compound & space group & case & observed & theory & remark & result \\
\hline
perovskite KZnF3 & Pm-3m & at 5 GPa & - & optB88-vdW & - & calculated minimum direct band gap 5.913 eV \\
Al11S16 & P-4m2 & - & - & DFT-r2SCAN & metallic, and in good metals electrons carry most of the heat & bulk/shear modulus ratio 2.19; longitudinal wave velocity 7.03 km s⁻¹; transverse wave speed c$_T$ 3.74 km s⁻¹; v$_m$ 4.18 km s⁻¹; Debye temperature (Θ$_D$) 472 K; minimum phonon thermal conductivity 1.2 W/m·K \\
LiOH·H2O & C2/m & holes & - & r2SCAN + SOC & - & Seebeck coefficient S at T = 900 K and doping concentration 1e+18 cm⁻³ 883 uV/K; Seebeck coefficient S at T = 900 K and doping concentration 1e+19 cm⁻³ 685 uV/K; Seebeck coefficient S at T = 900 K and doping concentration 1e+20 cm⁻³ 486 uV/K; Seebeck coefficient S at T = 900 K and doping concentration 1e+21 cm⁻³ 288 uV/K \\
orthorhombic Sr$_8$Pd$_3$In$_4$N$_5$ & Immm, #71 & - & - & DFT-r2SCAN & - & mean Bader charge on strontium atoms 1.39 e; mean Bader charge on palladium atoms -0.30 e; mean Bader charge on indium atoms -0.53 e; mean Bader charge on nitrogen atoms -1.61 e \\
rhombohedral Y$_{18}$Cu$_6$TiSi$_5$S$_{42}$ & R3, #146 & (0001) slab & - & DFT-r2SCAN & may be polar & γ$_{surf}$ 0.86 J/m2 \\
tetragonal MgGa$_2$SnN$_4$ & I-42m, #121 & (101) slab, terminated by a half layer of Mg over N, from the bulk band edges & - & DFT-r2SCAN & - & surface EA 3.87 eV \\
tetragonal Ca$_4$P$_2$Te & I-42d, #122 & - & - & r2SCAN+rVV10 and r2SCAN & signs depend on the cell's orientation & piezoelectric coefficient e14 0.29 C m⁻²; piezoelectric coefficient e36 0.30 C m⁻² \\
HfPdSn(110) on BaBiO$_3$(111) & - & - & - & r2SCAN+rVV10 & - & work of separation (WoS) 3.51 J/m2; minimum interfacial distance 1.95 Å; interface dipole barrier 0.101 eV \\
cubic CuZn$_3$Te$_4$ & P-43m, #215 & biaxial ε$_∥$ = -1%, (110) plane & - & DFT-r2SCAN & - & lowest optical-branch frequency at the BZ center (negative for an imaginary mode) 58.06 cm⁻¹ \\
half-Heusler magnesium silver antimonide & - & - & linear thermal expansion coefficient 21 10⁻⁶/K (300 to 693 K, high-temperature powder X-ray diffraction) & DFT-r2SCAN & doubtful: differences from other cells or methods may come from unequal k-meshes, smearings or other settings & mean linear expansion coefficient α at 300 K 17.35 10⁻⁶/K; Grüneisen parameter at 300 K 1.973 \\
Nb6ZrV2Cr3 & Cmmm & - & - & DFT (LDA) & - & mean density of states in a window of roughly ±0.4 eV centred on E$_F$ 1.326 states/eV per atom \\
Dy6CoTe2 & P-62m & - & - & r2SCAN+rVV10 & - & 5d-projected local density of states at the Fermi level per eV per dysprosium atom 0.93; 3d-projected local density of states at the Fermi level per eV per cobalt atom 0.74; 5s-projected local density of states at the Fermi level per eV per tellurium atom 0.008; 5p-projected local density of states at the Fermi level per eV per tellurium atom 0.060 \\
rhombohedral Na$_2$AgScI$_6$ & R3, #146 & - & - & r2SCAN+rVV10 & - & ΔE$_{hull}$ 39 meV atom⁻¹; atomization energy per atom 3.01 eV per atom; ρ 4.43 g/cm^3; ΔE$_f$ with SOC -1.162 eV per atom \\
tetragonal Ca$_2$AuZn$_7$ & P-4m2, #115 & - & - & DFT-r2SCAN & - & 3d-projected local density of states at the Fermi level per eV per calcium atom 0.67; 5d-projected local density of states at the Fermi level per eV per gold atom 0.068; 3d-projected local density of states at the Fermi level per eV per zinc atom 0.007 \\
monoclinic NiPtZn & Cm, #8 & - & - & DFT-r2SCAN & - & density of states at the Fermi level with spin-orbit coupling 0.49 per eV per atom; E$_{coh}$ (SOC) 4.07 eV per atom \\
GaP3O9 & Cc & - & - & DFT-HSE06 & - & high-frequency relative permittivity 2.56; index of refraction 1.60; birefringence δ 0.015; optical reflectivity at photon energies below E$_g$ 0.053; electronic polarizability 12.7 Å³ per formula unit \\
rutile SnO2 & P42/mnm & N on O's site next to Zn on Sn's site & - & PBE0 & N_O–Zn_Sn(+5) may not be converged & transition level ε(3+/5+) measured from the VBM 0.48 eV \\
orthorhombic Sr$_3$ZnIn & Cmcm, #63 & - & - & DFT-r2SCAN & - & ħω_max 16 meV \\
rhombohedral Ti$_2$CO & R3m, #160 & - & - & DFT-r2SCAN & - & K$_0$ 238 GPa \\
trigonal Rb$_2$GdTbS$_4$ & P-3m1, #164 & - & - & r2SCAN+rVV10 & - & DOS effective mass m$_d$* of the conduction band 1.2 m_e; N$_c$ at 300 K 3.2e+19 cm^-3; spacing of the two lowest conduction bands in the spin channel of the CBM 0.02 eV; valence-band hole effective mass 1.2 m_e; DOS effective mass m*$_{DOS}$ (holes) 3.6 m_e; valence band effective density of states N$_v$ at 300 K 1.7e+20 cm^-3 \\
triclinic Pb$_{16}$Zr$_{15}$WO$_{48}$ & P1, #1 & (10-1) slab & - & DFT-r2SCAN & - & γ$_{surf}$ 0.86 J/m2 \\
monoclinic Cs$_3$Sr$_2$NpO$_6$ & C2/m, #12 & - & - & r2SCAN+U & - & cell volume per atom 20.1 Å³/atom \\
Co2TbGe2 & I4/mmm & - & - & DFT-r2SCAN & - & product of resistivity and electron mean free path along the least favourable axis 19.5 ×10⁻¹⁶ Ω m² \\
C49-titanium disilicide & - & Te as a dilute alloying solute & - & DFT-r2SCAN & it replaces Si & solution energy at the solubility limit 2.76 eV; ΔV on adding the solute 12.8 Å³ per solute atom \\